Calculated properties

Q: What does r²SCAN with HSE06 band edges give for Na on Zn's site in RbNaZn2P2 (space group P-3m1) (remark: further charges may be stable)?
A: The (0/−) thermodynamic transition level above the valence band edge is 0.68 eV and the (0/−) thermodynamic transition level below the conduction band edge is 0.93 eV.

Q: What does r2SCAN give for Ce3Pr2NdN6 (space group C2/m)?
A: The orbital-resolved DOS at E_F for Ce 5d (eV⁻¹ per Ce atom) is 0.16, the orbital-resolved DOS at E_F for Ce 4f (eV⁻¹ per Ce atom) is 1.47, the orbital-resolved DOS at E_F for Pr 5d (eV⁻¹ per Pr atom) is 0.37, the orbital-resolved DOS at E_F for Nd 5d (eV⁻¹ per Nd atom) is 0.35 and the orbital-resolved DOS at E_F for N 2p (eV⁻¹ per N atom) is 0.037.

Q: What does r²SCAN+D3(BJ) give for C6H6BIO2 (space group P-1, no. 2) (under an applied pressure of 1 GPa)?
A: The harmonic mean of the directional hole effective masses is 2.755 m_e.

Task: estimate the r2SCAN result for ZnWO4 (space group P2/c) (remark: doubtful).
Answer: harmonic mean of the directional hole effective masses 1.611 m_e

Q: What does PBEsol give for ZrIr2Zn (space group Fm-3m, no. 225)?
A: The mean density of states in a window of roughly ±0.2 eV centred on E_F is 0.126 states/eV per atom, the Drude plasma energy ħω_p averaged over directions is 2.215 eV and the ⟨ρλ⟩ (orientational average) is 63.36 10⁻¹⁶ Ω m².

Q: What does r2SCAN give for Pd2GeO6 (space group Pnnm, no. 58)?
A: The bulk modulus K is 182 GPa.

Q: What does r2SCAN give for Sc6ZrIn (space group P4/mmm, no. 123)?
A: The absolute value of the nuclear quadrupole coupling constant of indium is 143 MHz and the highest NQR transition frequency for In is 23.9 MHz.

Q: What does DD-RSH-CAM with spin-orbit coupling give for Tl2Hg3Te4 (space group C2/c, no. 15) (cell and ions relaxed in r2SCAN+rVV10)?
A: The calculated bandgap energy is 1.17 eV.
Experimentally, it has an optical gap of 0.9 eV (at an unstated temperature).

Q: What does r2SCAN give for OsBe3 (space group I4/mmm, no. 139)?
A: The Be–Be nearest-neighbor distance is 2.25 Å and the d_NN(Os–Be) is 2.25 Å.

Q: What does PET-OMat-S+D3(BJ) (machine-learned potential) give for LaYO4 (space group Cm, no. 8)?
A: The V/N is 14.1 Å³/atom.

Task: estimate the r2SCAN result for Hf4CrZn3 (space group P4/mmm).
Answer: calculated bandgap energy 0.00 eV

Q: What does PBEsol give for MoIr5Al4 (space group P4/mmm, no. 123)?
A: The enthalpy of formation is -0.79 eV atom⁻¹.

Task: estimate the HSE06 result for LaIr3Ge2 (space group P6/mmm).
Answer: calculated bandgap energy 0.00 eV

Task: estimate the r2SCAN result for K4MgPu3O12 (space group Im-3m, no. 229).
Answer: d_NN(Pu–O) 1.95 Å, d_NN(Mg–O) 2.23 Å and d_NN(K–O) 2.96 Å

Task: estimate the LDA result for ZnIn4P4Se (space group R3m, no. 160) (+2.4% biaxial strain in (0001), no Poisson relaxation) (remark: doubtful: the gap is so narrow that the bands may be inverted).
Answer: harmonic mean of the directional hole effective masses 0.087 m_e

Task: estimate the derived from G₀W₀@HSE06 result for InGeSe (space group R-3m, no. 166).
Answer: E_g(G0W0) − E_g(HSE06) 0.28 eV

Task: estimate the r²SCAN+rVV10 result for CsCuIF (space group P3m1).
Answer: V/N 28.3 Å³/atom

Task: estimate the rSCAN result for a K_Sr center in SrH2O2 (space group Pnma, no. 62) (1 out of 8) (remark: doubtful: it includes the strain energy of another functional's geometry).
Answer: energy of substitution 5.52 eV

Q: What does r2SCAN give for Co3Ni4Rh2 (space group C2/m, no. 12)?
A: The Drude plasma energy ħΩ_p is 5.17 eV, the rms electron group velocity at E_F is 3.79 ×10⁵ m/s, the ρλ is 9.55 ×10⁻¹⁶ Ω m², the lowest Drude plasma frequency is 4.94 eV, the max. plasma freq. is 5.49 eV and the best-axis ρλ is 9.07 ×10⁻¹⁶ Ω m².

Q: What does r2SCAN give for antiperovskite Fe3SnC?
A: The elastic constant C11 is 279 GPa, the elastic constant C12 is 81.3 GPa and the elastic constant C44 is 69.1 GPa.

Task: estimate the strained cells' stresses (r²SCAN+rVV10) result for Bi3InS6 (space group R3m).
Answer: longitudinal (P-wave) modulus fed into AMSET 58 GPa

Q: What does r²SCAN+rVV10 give for In2BiTe (space group R-3m, no. 166)?
A: The orbital-resolved DOS at E_F for In 5s (eV⁻¹ per In atom) is 0.14, the orbital-resolved DOS at E_F for In 5p (eV⁻¹ per In atom) is 0.18, the orbital-resolved DOS at E_F for Bi 6s (eV⁻¹ per Bi atom) is 0.011, the orbital-resolved DOS at E_F for Bi 6p (eV⁻¹ per Bi atom) is 0.57, the orbital-resolved DOS at E_F for Te 5s (eV⁻¹ per Te atom) is 0.020 and the orbital-resolved DOS at E_F for Te 5p (eV⁻¹ per Te atom) is 0.15.

Task: estimate the HSE06 result for In3GaN3Sb (space group Amm2).
Answer: mean density of states in a window of roughly ±0.2 eV centred on E_F 0.087 states/eV per atom, G_H 37.46 GPa, VRH Young's modulus 99.03 GPa, VRH Poisson's ratio 0.322, speed of sound (longitudinal, polycrystalline) 4.686 km s⁻¹ and polycrystalline shear wave velocity 2.403 km s⁻¹

Task: estimate the r2SCAN result for Ni2CuZn9 (space group P-1, no. 2).
Answer: reflectance at a wavelength of 450 nm 63 %, reflectance at a wavelength of 550 nm 59 %, reflectance at a wavelength of 633 nm 54 % and reflectance at a wavelength of 650 nm 54 %